DFT results

compound	space group	case	theory	result	measured
calcium selenide (CaSe)	#194	-	DFT-r2SCAN	calculated band gap 2.3 eV	CaSe (Fm-3m): band gap = 3.85 eV
phospham (PN₂H)	#19	(001) face, H-terminated, with N and P beneath	DFT-r2SCAN	specific surface energy 1.6 J/m²	-
Ca2 Ir3 Mg1 Si4	#115	-	DFT-r2SCAN	absorption cross section per particle volume (C_abs/V) for a small sphere immersed in water, 400 to 700 nm 27 μm²/μm³; absorption cross section per particle volume (C_abs/V) for a small sphere immersed in water, 700 to 1350 nm 4.4 μm²/μm³	-
TaNbN2	P-62m	(10-10) surface, 10.3 Å film	DFT-r2SCAN	specific surface energy 3.3 J/m²	-
C₁₃H₁₄F₂N₆O₂	#2	-	r2SCAN+rVV10	number of electrons in occupied 2p states per C atom 2.6; carbon 2p band centre (filled states only, valence band top at zero) -4.98 eV; number of electrons in occupied 1s states per H atom 0.6; hydrogen 1s band centre (filled states only, valence band top at zero) -5.94 eV; number of electrons in occupied 2p states per O atom 4.9; oxygen 2p band centre (filled states only, valence band top at zero) -3.31 eV	-
Mg1 Rb2 Te2	#72	-	DFT-HSE06	calculated lowest direct bandgap 3.34 eV; bandgap calculated with spin–orbit coupling (SOC) 3.06 eV; calculated minimum vertical band gap in the presence of SOC 3.08 eV	-
MgI2	R-3m	sheet, 2 layers	MS1	harmonic average of the effective mass of holes over crystal directions 0.737 mₑ	-
CuTe (001) [Pmmn] grown on WS₂ (0001) [P6₃/mmc]	-	-	r2SCAN+rVV10	closest atomic contact across the interface 3.57 Å; interface dipole potential step ΔV -0.194 eV	-